Ca2Pt4GaSn3 [P-4m2] was studied in r²SCAN, where its electrons per atom (filled shells, Pt 5d) equals 9.1, its band centre from the Fermi level (filled shells, Pt 5d) equals -3.55 eV, its electrons per atom (filled shells, Ga 4s) equals 1.3, its band centre from the Fermi level (filled shells, Ga 4s) equals -6.52 eV, its electrons per atom (filled shells, Ga 4p) equals 2.3 and its band centre from the Fermi level (filled shells, Ga 4p) equals -3.41 eV.

Within r²SCAN, wurtzite BeO [P63mc] (+2% biaxial strain in the (10-10) plane) is found to have a calculated smallest direct gap of 8.122 eV. Experiment gives unstrained BeO (wurtzite, P63mc) a band gap of 10.6 eV.

Within r2SCAN with HSE06 band edges, dysprosium replacing gallium (DyGa) in GaAl7O12 [R-3, rhombohedral] (remark: 4f levels left out) is found to have a transition level above valence band (+1/0) of 1.17 eV, a transition level below conduction band (+1/0) of 6.23 eV, a transition level above valence band (0/-2) of 7.04 eV and a transition level below conduction band (0/-2) of 0.36 eV.

Cobalt replacing magnesium (CoMg) in AlB2-type magnesium diboride [P6/mmm, hexagonal] (1 in 8) was studied in PBEsol+DMFT, where its largest lasting moment of a d shell in the paramagnet equals 0.267 μB and its largest instantaneous moment of a d shell equals 1.493 μB.